Calculated properties

Task: estimate the PBEsol+D3(BJ) result for Cs2CaCl2I2(100) [I4/mmm] (8.1 Å film).
Answer: surface electron affinity 0.89 eV

Task: estimate the r2SCAN+rVV10 result for Ba3Y4O9 [R32].
Answer: formation energy -3.52 eV/atom

Q: What does PET-OMat-S (machine-learned potential) give for Zn4SSe2Te [R3m]?
A: The lowest optical phonon at the zone centre (negative if imaginary) is 36.08 cm⁻¹.

Task: estimate the r2SCAN+U result for CrPO4 [Pnma].
Answer: gap slope with pressure 38.7 meV/GPa, calculated gap slope with log volume -4.87 eV, calculated least direct gap slope with log volume -5.13 eV, log moment slope with log volume 0.13 and hydrostatic bulk modulus 126 GPa

Q: What does r2SCAN+U give for SrCrSi4O10 [P4/ncc]?
A: The highest phonon frequency is 1283 cm-1, the mean phonon frequency is 494 cm-1, the Debye temperature of the mean phonon frequency is 947 K, the widest phonon gap is 200 cm-1, the zero point energy is 91.9 meV/atom and the isochoric specific heat at 298 K is 0.628 J/(g K).

Task: estimate the r²SCAN result for Rh4Ir4Pt [I4/mmm].
Answer: mean Bader basin volume (Rh) 13.2 Å³, mean Bader basin volume (Ir) 14.8 Å³ and mean Bader basin volume (Pt) 14.9 Å³

Task: estimate the r²SCAN result for Ca(N3)2(011) [Fddd] (top layer N, then N, N and Ca, from the bulk band edges).
Answer: surface electron affinity 2.92 eV

Q: What does r2SCAN+U+rVV10 give for C12H18Fe3N4O18 [P-1]?
A: The Curie Weiss temperature is -7.4 K.

Task: estimate the r2SCAN+rVV10 result for C10H6OS2 [P2_12_12_1].
Answer: electron density of states mass 9.5 m_e, effective density of conduction states at 300 K 7.3e+20 per cm³, distance to the next conduction band 0.00 eV, hole mass 39 m_e, hole density of states mass 18 m_e and effective density of valence states at 300 K 1.9e+21 per cm³

Q: What does r2SCAN shifted to the HSE06 gap give for SrB4O7 [Pmn2_1]?
A: The onset of direct absorption at 1 per μm is 9.63 eV, the calculated onset above band gap is 0.41 eV, the onset of direct absorption at 10 per μm is 9.79 eV, the direct absorption at 589 nm is 0.00 per μm and the efficiency of an ideal solar cell 0.5 μm thick by direct absorption is 0.0 %.

Task: estimate the HSEsol result for perovskite KCoF3 [Pm-3m].
Answer: spin moment of Co 2.62 μB
Experiment gives it an ordered moment of 3.33 μB (powder, for Co, neutron diffraction).

Q: What does GGA-PBEsol give for Ta4P4TeSe3 [C2] (remark: doubtful: it relaxed to a cell whose proportions differ from the given one's by over 8%)?
A: The volume is 17.5 Å³/atom.

Task: estimate the r²SCAN result for LaPt2Sb2(100) [P2_1/m] (top layer Sb, then LaPtSb).
Answer: surface energy 0.70 J/m2

Q: What does r²SCAN give for alpha-BaZn2As2 [Pnma] (at 300 K)?
A: The frequency below which heat is carried in 100 nm grains (50%) is 51 cm-1 and the frequency below which heat is carried in 100 nm grains (90%) is 122 cm-1.

Q: What does r²SCAN give for BaSr2Cd2O5 [C2/m]?
A: The volume is 16.1 Å³/atom.

Task: estimate the r²SCAN result for ZrCuSiP [P4/nmm].
Answer: thermal pressure at 300 K (a) 4.4 MPa/K, thermal pressure at 300 K (b) 4.4 MPa/K and thermal pressure at 300 K (c) 4.1 MPa/K

Task: estimate the r2SCAN with HSE06 band edges result for a beryllium atom occupying a boron lattice site in Cu2AlBSe4 [I-4] (in the growth that favours it most).
Answer: formation energy with Fermi level in mid gap -0.68 eV

Q: What does r²SCAN give for MnGe2 [I4/mcm]?
A: The formation energy is 0.07 eV/atom.

Q: What does r2SCAN+rVV10 give for CuAgCdSiTe4 [I-4] (remark: doubtful: it includes the strain energy of another functional's geometry)?
A: The formation energy is -0.19 eV/atom.

Task: estimate the r²SCAN result for Ba3MgPtO6 [R-3c].
Answer: volume 15.4 Å³/atom

Q: What does r2SCAN+rVV10 with HSE06 band edges give for MgTe(11-20) with a TeO2(100) overlayer, fit 3?
A: The valence offset (film less substrate) is -1.96 eV and the conduction offset (film less substrate) is -0.949 eV.

Task: estimate the r²SCAN result for HfNb2C2 [R-3m] (rich: C).
Answer: surface energy of the lowest termination of the easiest face at the C-rich limit 2.20 J/m² and work function of the lowest termination of the easiest face at the C-rich limit 4.08 eV

Task: estimate the r²SCAN result for HfFeAl5 [P4/mmm].
Answer: elastic constant (C11) 231 GPa, elastic constant (C12) 37.5 GPa, elastic constant (C13) 59.8 GPa, elastic constant (C33) 223 GPa, elastic constant (C44) 81.8 GPa and elastic constant (C66) 70.8 GPa

Task: estimate the vdW-DF3-opt2 result for CaCuTeF [P4/nmm] (remark: doubtful).
Answer: electron effective mass 0.24 m_e

Q: What does mBJ give for ZnSe (on the r2SCAN structure)?
A: The calculated least direct gap is 2.70 eV.
In the lab, it shows a band gap of 2.7 eV (p-type).

Q: What does r2SCAN+rVV10 give for cubic GeTe(110) grown on TiNiSn(110), fit 3?
A: The work of separation is 1.81 J/m², the shortest distance across is 2.38 Å and the interface dipole is 0.196 eV.

Q: What does r2SCAN+rVV10 give for Sr2YHfAs4 [P2/m]?
A: The plasma frequency is 2.79 eV, the rms Fermi velocity is 4.79 ×10⁵ m/s, the resistivity times mean free path is 32.0 ×10⁻¹⁶ Ω m², the lowest plasma frequency is 2.20 eV, the highest plasma frequency is 3.06 eV and the resistivity times mean free path along best axis is 26.7 ×10⁻¹⁶ Ω m².

Q: What does r2SCAN with HSE06 band edges give for copper in an interstitial position in Sb2(SO4)3 [P2_1/c]?
A: The zero phonon line (electron capture at charge +2) is 3.70 eV, the relaxation energy (electron capture at charge +2) is 1.11 eV, the mean phonon energy (electron capture at charge +2) is 68 meV, the classical barrier to nonradiative capture (electron capture at charge +2) is 1.52 eV, the emission peak if radiative (electron capture at charge +2) is 2.59 eV and the emission width at 300 K (electron capture at charge +2) is 0.70 eV.

Task: estimate the r2SCAN+rVV10 shifted to the HSE06 gap result for KCuTiBr6 [C2].
Answer: refractive index at 589 nm (along b) 2.80, refractive index at 589 nm (at 3° from c) 2.35 and refractive index at 589 nm (nearly perpendicular to the bc plane) 3.38

Task: estimate the HSE06 result for B5PN2Sb2 [I-4m2].
Answer: calculated smallest direct gap 0.922 eV

Task: estimate the r²SCAN result for Sc3MnAl3Ge2 [P-62m].
Answer: states at the Fermi level per eV per atom of its element (Sc 3d) 0.63, states at the Fermi level per eV per atom of its element (Mn 3d) 1.11, states at the Fermi level per eV per atom of its element (Al 3p) 0.15, states at the Fermi level per eV per atom of its element (Ge 4s) 0.011 and states at the Fermi level per eV per atom of its element (Ge 4p) 0.20

Task: estimate the HSE06 result for CsMnTc2O8 [C2/m].
Answer: calculated band gap 0.00 eV